First-principles data

Within DFT (r2SCAN), intermetallic Mn2Cu3Au4 (C2/m) is found to have a hull distance of 34 meV per atom, an energy of cohesion of 3.70 eV per atom, a density of states at the Fermi level of 0.28 per eV per atom, a band-structure Sommerfeld coefficient γ_band of 5.94 mJ/(mol K²), a mass density of 13.39 g/cm^3 and an E_form (SOC) of -0.182 eV per atom. Within DFT (r2SCAN), LaMgB (Cmcm) is found to have a hull distance of 51 meV per atom, an energy of cohesion of 4.23 eV per atom, a density of states at the Fermi level of 0.55 per eV per atom, a band-structure Sommerfeld coefficient γ_band of 3.90 mJ/(mol K²) and a mass density of 4.41 g/cm^3. Within DFT (r2SCAN), Hf4C3P (R-3m) is found to have a hull distance of 21 meV per atom, an energy of cohesion of 7.61 eV per atom, a density of states at the Fermi level of 0.13 per eV per atom, a band-structure Sommerfeld coefficient γ_band of 2.48 mJ/(mol K²), a mass density of 11.77 g/cm^3 and an E_form (SOC) of -1.152 eV per atom. Within DFT (r2SCAN), intermetallic BaAu5 (P6/mmm) is found to have a hull distance of 0.0 meV per atom, an energy of cohesion of 3.68 eV per atom, a density of states at the Fermi level of 0.48 per eV per atom, a band-structure Sommerfeld coefficient γ_band of 6.84 mJ/(mol K²), a mass density of 13.96 g/cm^3 and an E_form (SOC) of -0.492 eV per atom. Within DFT (r2SCAN), intermetallic Fe4Co3 (C2/m) is found to have a hull distance of 36 meV per atom, an energy of cohesion of 4.86 eV per atom, a density of states at the Fermi level of 0.39 per eV per atom, a band-structure Sommerfeld coefficient γ_band of 6.51 mJ/(mol K²) and a mass density of 8.30 g/cm^3. intermetallic SrIrPdGa2 (P4/nmm) was studied in DFT (r2SCAN), where its hull distance equals 33 meV per atom, its energy of cohesion equals 4.43 eV per atom, its density of states at the Fermi level equals 0.41 per eV per atom, its band-structure Sommerfeld coefficient γ_band equals 4.80 mJ/(mol K²), its mass density equals 8.96 g/cm^3 and its E_form (SOC) equals -0.676 eV per atom. Within DFT (r2SCAN), MgCu4Al (F-43m) is found to have a hull distance of 57 meV per atom, an energy of cohesion of 3.61 eV per atom, a density of states at the Fermi level of 0.44 per eV per atom, a band-structure Sommerfeld coefficient γ_band of 6.24 mJ/(mol K²) and a mass density of 6.34 g/cm^3. intermetallic SrCuAu4Sn2 (R-3m) was studied in DFT (r2SCAN), where its hull distance equals 77 meV per atom, its energy of cohesion equals 3.56 eV per atom, its density of states at the Fermi level equals 0.27 per eV per atom, its band-structure Sommerfeld coefficient γ_band equals 5.04 mJ/(mol K²), its mass density equals 11.22 g/cm^3 and its E_form (SOC) equals -0.321 eV per atom. Within DFT (r2SCAN), Nb2CrIr9 (P4/mmm) is found to have a hull distance of 28 meV per atom, an energy of cohesion of 7.22 eV per atom, a density of states at the Fermi level of 0.53 per eV per atom, a band-structure Sommerfeld coefficient γ_band of 14.9 mJ/(mol K²), a mass density of 18.77 g/cm^3 and an E_form (SOC) of -0.509 eV per atom. Within DFT (r2SCAN), Nb5SiAs2 (I4/mcm) is found to have a hull distance of 7 meV per atom, an energy of cohesion of 6.01 eV per atom, a density of states at the Fermi level of 0.46 per eV per atom, a band-structure Sommerfeld coefficient γ_band of 8.64 mJ/(mol K²) and a mass density of 8.20 g/cm^3. Within DFT (r2SCAN), intermetallic Zr2Co (C2/m) is found to have a hull distance of 55 meV per atom, a density of states at the Fermi level of 0.81 per eV per atom, a band-structure Sommerfeld coefficient γ_band of 5.73 mJ/(mol K²) and a mass density of 7.14 g/cm^3. As measured, Zr2Co (I4/mcm) has a Sommerfeld coefficient of 27.99 mJ/(mol K²) (at a low temperature, by calorimetry). Within DFT (r2SCAN), TiNbGe (titanium niobium germanide) (P4/nmm) is found to have a hull distance of 65 meV per atom, an energy of cohesion of 5.56 eV per atom, a density of states at the Fermi level of 0.48 per eV per atom, a band-structure Sommerfeld coefficient γ_band of 3.42 mJ/(mol K²) and a mass density of 7.21 g/cm^3. intermetallic Y4Ni4Al (C2/m) was studied in DFT (r2SCAN), where its hull distance equals 11 meV per atom, its energy of cohesion equals 4.74 eV per atom, its density of states at the Fermi level equals 0.79 per eV per atom, its band-structure Sommerfeld coefficient γ_band equals 16.74 mJ/(mol K²) and its mass density equals 5.88 g/cm^3. Within DFT (r2SCAN), intermetallic Sc2Zn3Al (P63/mmc) is found to have a hull distance of 9 meV per atom, an energy of cohesion of 3.12 eV per atom, a density of states at the Fermi level of 0.67 per eV per atom, a band-structure Sommerfeld coefficient γ_band of 9.54 mJ/(mol K²) and a mass density of 5.15 g/cm^3. Within DFT (r2SCAN), ScTiBe2Si2 (scandium titanium beryllium silicide) (P-3m1) is found to have a hull distance of 29 meV per atom, an energy of cohesion of 4.85 eV per atom, a density of states at the Fermi level of 0.38 per eV per atom, a band-structure Sommerfeld coefficient γ_band of 5.40 mJ/(mol K²) and a mass density of 3.36 g/cm^3. ScZr2Pd2 (P4/mbm) was studied in DFT (r2SCAN), where its hull distance equals 87 meV per atom, its energy of cohesion equals 5.29 eV per atom, its density of states at the Fermi level equals 0.90 per eV per atom, its band-structure Sommerfeld coefficient γ_band equals 10.55 mJ/(mol K²) and its mass density equals 7.38 g/cm^3.